[r2SCAN] ZnMgSeS in #156, temp. 300 K: lattice thermal conductivity (k_L) = 17 W/m-K, isotopically pure lattice thermal conductivity = 18 W/m-K, lattice contribution to the thermal conductivity with 100 nm grains = 8.3 W/m-K, lattice thermal diffusivity (D_lat) = 10 mm²/s, volumetric specific heat at constant volume = 1.66 MJ/(m³ K), heat-capacity-weighted anharmonic linewidth (% of frequency) = 1.0
[r2SCAN+rVV10] shcherbinaite (V2O5), temp. 600 K: κ_L along a = 5.4 W/m-K, lattice thermal conductivity along the b axis = 3.4 W/m-K, lattice thermal conductivity along the c axis = 2.1 W/m-K
[r2SCAN] CrMgSe2 in #123, temp. 300 K (remark: metallic, and in good metals electrons carry most of the heat; the lattice part leaves out scattering by electrons, so may be too high): κ_L along a = 7.4 W/m-K, lattice thermal conductivity along the b axis = 7.4 W/m-K, lattice thermal conductivity along the c axis = 6.6 W/m-K
[r2SCAN] CdP2 in #98, temp. 300 K: lattice thermal conductivity (k_L) = 5.2 W/m-K, isotopically pure lattice thermal conductivity = 5.3 W/m-K, lattice contribution to the thermal conductivity with 100 nm grains = 2.7 W/m-K, lattice thermal diffusivity (D_lat) = 3.2 mm²/s, volumetric specific heat at constant volume = 1.63 MJ/(m³ K), heat-capacity-weighted anharmonic linewidth (% of frequency) = 1.6 [experiment: CdP2 (P43212): thermal conductivity 15 W/(m K) (single crystal, 300 K)]
[r2SCAN] Y2P4O13 in #20, temp. 300 K: lattice thermal conductivity (k_L) = 1.6 W/m-K, isotopically pure lattice thermal conductivity = 1.6 W/m-K, lattice contribution to the thermal conductivity with 100 nm grains = 1.3 W/m-K, lattice thermal diffusivity (D_lat) = 0.82 mm²/s, volumetric specific heat at constant volume = 1.92 MJ/(m³ K)
[r2SCAN] benitoite (TiBaSi3O9), temp. 600 K: κ_L along a = 1.7 W/m-K, lattice thermal conductivity along the b axis = 1.7 W/m-K, lattice thermal conductivity along the c axis = 2.7 W/m-K
[r2SCAN] La2ZnO4 in Pnma, at 600 K: lattice thermal conductivity (k_L) = 2.0 W/m-K, isotopically pure lattice thermal conductivity = 2.0 W/m-K, lattice contribution to the thermal conductivity with 100 nm grains = 1.6 W/m-K, lattice thermal diffusivity (D_lat) = 0.87 mm²/s, volumetric specific heat at constant volume = 2.29 MJ/(m³ K), heat-capacity-weighted anharmonic linewidth (% of frequency) = 7.8
[r2SCAN] BiLaO2Te in #107, temp. 300 K: κ_L along a = 2.3 W/m-K, lattice thermal conductivity along the b axis = 2.3 W/m-K, lattice thermal conductivity along the c axis = 0.68 W/m-K
[r2SCAN] BaC2O2N2 in R-3c, at 300 K: lattice thermal conductivity (k_L) = 1.4 W/m-K, isotopically pure lattice thermal conductivity = 1.4 W/m-K, lattice contribution to the thermal conductivity with 100 nm grains = 1.2 W/m-K, lattice thermal diffusivity (D_lat) = 0.86 mm²/s, volumetric specific heat at constant volume = 1.65 MJ/(m³ K), heat-capacity-weighted anharmonic linewidth (% of frequency) = 3.7
[r2SCAN] NaGeNbO5 in #14, temp. 600 K: κ_L along a = 1.4 W/m-K, lattice thermal conductivity along the b axis = 1.5 W/m-K, lattice thermal conductivity along the c axis = 1.5 W/m-K
[r2SCAN] CeSF in #129, temp. 600 K: κ_L along a = 2.4 W/m-K, lattice thermal conductivity along the b axis = 2.4 W/m-K, lattice thermal conductivity along the c axis = 2.2 W/m-K
[r2SCAN] V2Ca2BaO8 in #148, temp. 300 K: lattice thermal conductivity (k_L) = 2.1 W/m-K, isotopically pure lattice thermal conductivity = 2.2 W/m-K, lattice contribution to the thermal conductivity with 100 nm grains = 1.8 W/m-K, lattice thermal diffusivity (D_lat) = 0.93 mm²/s, volumetric specific heat at constant volume = 2.32 MJ/(m³ K), heat-capacity-weighted anharmonic linewidth (% of frequency) = 3.0
[r2SCAN+rVV10] Rb2In2As2O in C2/m, at 300 K: lattice thermal conductivity (k_L) = 2.0 W/m-K, isotopically pure lattice thermal conductivity = 2.0 W/m-K, lattice contribution to the thermal conductivity with 100 nm grains = 1.5 W/m-K, lattice thermal diffusivity (D_lat) = 1.4 mm²/s, volumetric specific heat at constant volume = 1.45 MJ/(m³ K), heat-capacity-weighted anharmonic linewidth (% of frequency) = 5.0
[r2SCAN+rVV10] Al2Si4O10(O2) in P-1, at 600 K: lattice thermal conductivity (k_L) = 9.0 W/m-K, isotopically pure lattice thermal conductivity = 9.0 W/m-K, lattice contribution to the thermal conductivity with 100 nm grains = 7.4 W/m-K, lattice thermal diffusivity (D_lat) = 3.1 mm²/s, volumetric specific heat at constant volume = 2.93 MJ/(m³ K), heat-capacity-weighted anharmonic linewidth (% of frequency) = 2.4
[r2SCAN] BiAgSr3O6 in #167, temp. 300 K: κ_L along a = 1.4 W/m-K, lattice thermal conductivity along the b axis = 1.4 W/m-K, lattice thermal conductivity along the c axis = 2.0 W/m-K
[r2SCAN] Zn3B7O13F in R3c, at 300 K: lattice thermal conductivity (k_L) = 5.4 W/m-K, isotopically pure lattice thermal conductivity = 5.5 W/m-K, lattice contribution to the thermal conductivity with 100 nm grains = 3.4 W/m-K, lattice thermal diffusivity (D_lat) = 2.2 mm²/s, volumetric specific heat at constant volume = 2.47 MJ/(m³ K), heat-capacity-weighted anharmonic linewidth (% of frequency) = 1.6
[r2SCAN+U] TiSmO3 in #62, temp. 600 K: κ_L along a = 3.3 W/m-K, lattice thermal conductivity along the b axis = 3.3 W/m-K, lattice thermal conductivity along the c axis = 3.3 W/m-K
[r2SCAN+rVV10] GaBa2SbO in #11, temp. 300 K: κ_L along a = 2.1 W/m-K, lattice thermal conductivity along the b axis = 3.2 W/m-K, lattice thermal conductivity along the c axis = 1.9 W/m-K
[r2SCAN+U] monoclinic CoGeO3, temp. 300 K: κ_L along a = 7.7 W/m-K, lattice thermal conductivity along the b axis = 7.3 W/m-K, lattice thermal conductivity along the c axis = 11 W/m-K
[r2SCAN+rVV10] RhBr3 in #12, temp. 300 K: lattice thermal conductivity (k_L) = 5.3 W/m-K, isotopically pure lattice thermal conductivity = 5.4 W/m-K, lattice contribution to the thermal conductivity with 100 nm grains = 3.4 W/m-K, lattice thermal diffusivity (D_lat) = 3.5 mm²/s, volumetric specific heat at constant volume = 1.52 MJ/(m³ K), heat-capacity-weighted anharmonic linewidth (% of frequency) = 0.78
[r2SCAN] BiGa2AlB4O12 in #5, temp. 300 K: lattice thermal conductivity (k_L) = 6.4 W/m-K, isotopically pure lattice thermal conductivity = 6.4 W/m-K, lattice contribution to the thermal conductivity with 100 nm grains = 4.7 W/m-K, lattice thermal diffusivity (D_lat) = 2.4 mm²/s, volumetric specific heat at constant volume = 2.68 MJ/(m³ K), heat-capacity-weighted anharmonic linewidth (% of frequency) = 1.5
[r2SCAN] VYS3 in #62, temp. 600 K: lattice thermal conductivity (k_L) = 1.5 W/m-K, isotopically pure lattice thermal conductivity = 1.5 W/m-K, lattice contribution to the thermal conductivity with 100 nm grains = 1.3 W/m-K, lattice thermal diffusivity (D_lat) = 0.73 mm²/s, volumetric specific heat at constant volume = 2.10 MJ/(m³ K), heat-capacity-weighted anharmonic linewidth (% of frequency) = 4.0
[r2SCAN+rVV10] ZnKAs in #187, temp. 300 K: κ_L along a = 5.7 W/m-K, lattice thermal conductivity along the b axis = 5.7 W/m-K, lattice thermal conductivity along the c axis = 1.6 W/m-K
[r2SCAN] La3AlO6 in Cmc21, at 300 K: κ_L along a = 2.9 W/m-K, lattice thermal conductivity along the b axis = 2.3 W/m-K, lattice thermal conductivity along the c axis = 4.1 W/m-K
[r2SCAN] ordered Mg0.2Zn0.8O in #156, temp. 600 K: κ_L along a = 16 W/m-K, lattice thermal conductivity along the b axis = 16 W/m-K, lattice thermal conductivity along the c axis = 8.5 W/m-K
[r2SCAN] YbBO3 in R-3c, at 600 K: lattice thermal conductivity (k_L) = 2.9 W/m-K, isotopically pure lattice thermal conductivity = 2.9 W/m-K, lattice contribution to the thermal conductivity with 100 nm grains = 2.4 W/m-K, lattice thermal diffusivity (D_lat) = 0.92 mm²/s, volumetric specific heat at constant volume = 3.11 MJ/(m³ K), heat-capacity-weighted anharmonic linewidth (% of frequency) = 4.2
[r2SCAN+rVV10] Cu4HfTe4 in I-42m, at 300 K: κ_L along a = 3.8 W/m-K, lattice thermal conductivity along the b axis = 3.8 W/m-K, lattice thermal conductivity along the c axis = 3.2 W/m-K
[r2SCAN] perovskite LuLaO3, temp. 300 K: κ_L along a = 2.9 W/m-K, lattice thermal conductivity along the b axis = 2.9 W/m-K, lattice thermal conductivity along the c axis = 2.7 W/m-K
[r2SCAN] V3AsTe3 in P63/m, at 300 K: lattice thermal conductivity (k_L) = 4.0 W/m-K, isotopically pure lattice thermal conductivity = 4.1 W/m-K, lattice contribution to the thermal conductivity with 100 nm grains = 2.3 W/m-K, lattice thermal diffusivity (D_lat) = 2.5 mm²/s, volumetric specific heat at constant volume = 1.60 MJ/(m³ K), heat-capacity-weighted anharmonic linewidth (% of frequency) = 1.1
[r2SCAN+rVV10] ordered Mg0.5Cd0.5Se in #8, temp. 300 K: κ_L along a = 4.3 W/m-K, lattice thermal conductivity along the b axis = 5.7 W/m-K, lattice thermal conductivity along the c axis = 5.0 W/m-K
[r2SCAN+rVV10] NdSe2 in P21/c, at 600 K: κ_L along a = 1.3 W/m-K, lattice thermal conductivity along the b axis = 1.4 W/m-K, lattice thermal conductivity along the c axis = 1.2 W/m-K
[r2SCAN] YSc5N6 in C2/m, at 600 K: lattice thermal conductivity (k_L) = 7.0 W/m-K, isotopically pure lattice thermal conductivity = 7.0 W/m-K, lattice contribution to the thermal conductivity with 100 nm grains = 5.1 W/m-K, lattice thermal diffusivity (D_lat) = 2.2 mm²/s, volumetric specific heat at constant volume = 3.23 MJ/(m³ K), heat-capacity-weighted anharmonic linewidth (% of frequency) = 3.9